crystal & space group & case & method & remark & result & measured \\
\hline
rutile FeF2 & P42/mnm & - & rVV10 & - & G (polycrystalline average) 29.8 GPa; aggregate Young's modulus 81.7 GPa; ν$_{iso}$ 0.368; second-order elastic constant C$_{11}$ 115 GPa; second-order elastic constant C$_{12}$ 95.3 GPa; second-order elastic constant C$_{13}$ 87.9 GPa & C11 = 121.1 GPa (298 K), C12 = 92.75 GPa (298 K), C13 = 88.81 GPa (298 K) \\
HfZr$_2$S$_2$Se$_2$Te$_2$ & Cm & - & r2SCAN+D3(BJ) & - & E$_f$ -1.48 eV per atom & - \\
Ca(SH)I & P63mc & - & r2SCAN+rVV10 & - & main component V$_{zz}$ of the EFG tensor at Ca 1.57 ×10²¹ V/m²; η$_Q$(Ca) 0.00; modulus of the calcium nuclear quadrupole coupling e²Qq/h 1.55 MHz; frequency of the uppermost Ca NQR line 0.332 MHz; main component V$_{zz}$ of the EFG tensor at H 2.20 ×10²¹ V/m²; η$_Q$(H) 0.00 & - \\
MnTeCl6 & C2/m & - & r2SCAN+U+rVV10 & - & occupation n_3d per Mn atom 5.2; VBM-referenced center of mass of the occupied Mn 3d partial DOS -2.73 eV; occupation n_5s per Te atom 2.0; VBM-referenced center of mass of the occupied Te 5s partial DOS -10.52 eV; occupation n_5p per Te atom 2.6; occupation n_3p per Cl atom 5.4 & - \\
Sc$_3$Pt$_4$Al & P4/mmm & - & r2SCAN & - & occupation n_3d per Sc atom 1.8; normalized first moment of the occupied Sc 3d projected density of states about E$_F$ -3.07 eV; occupation n_5d per Pt atom 9.0; normalized first moment of the occupied Pt 5d projected density of states about E$_F$ -3.88 eV; occupation n_3p per Al atom 2.3; normalized first moment of the occupied Al 3p projected density of states about E$_F$ -4.75 eV & - \\
HfMo$_3$C$_2$N$_2$ & R$\bar{3}$m & - & r2SCAN & - & mean atomic volume 10.7 A^3/atom & - \\
CdZnTe$_2$ & P$\bar{4}$m2 & - & r2SCAN and r2SCAN+rVV10 & - & ε$_s$ 10.5 & - \\
Zr$_2$SnN & P6$_3$/mmc & - & r2SCAN & - & DOS(E$_F$) 0.42 per eV per atom & - \\
NaMnP & P4/nmm & temperature: 300 K & r2SCAN & - & ω at 50% κ$_{ph}$ accumulation (100 nm grains) 86 1/cm; ω at 90% κ$_{ph}$ accumulation (100 nm grains) 169 1/cm & - \\
Fe3Ni & P2/m & - & r2SCAN & - & occupation n_3d per Fe atom 6.7; normalized first moment of the occupied Fe 3d projected density of states about E$_F$ -2.71 eV; occupation n_3d per Ni atom 8.8; normalized first moment of the occupied Ni 3d projected density of states about E$_F$ -2.71 eV & - \\
ScVFe$_2$C & P4/mmm & - & OFR2 & - & E$_f$ -0.07 eV per atom & - \\
non-crystalline Zr-La-Ti-O (cation ratio Zr:La:Ti = 73:21:6) & - & - & r2SCAN+rVV10 & a learned potential made the glass & vibrational specific heat (harmonic, T = 500 K) 0.505 kJ/(kg K); vibrational specific heat (harmonic, T = 600 K) 0.520 kJ/(kg K) & - \\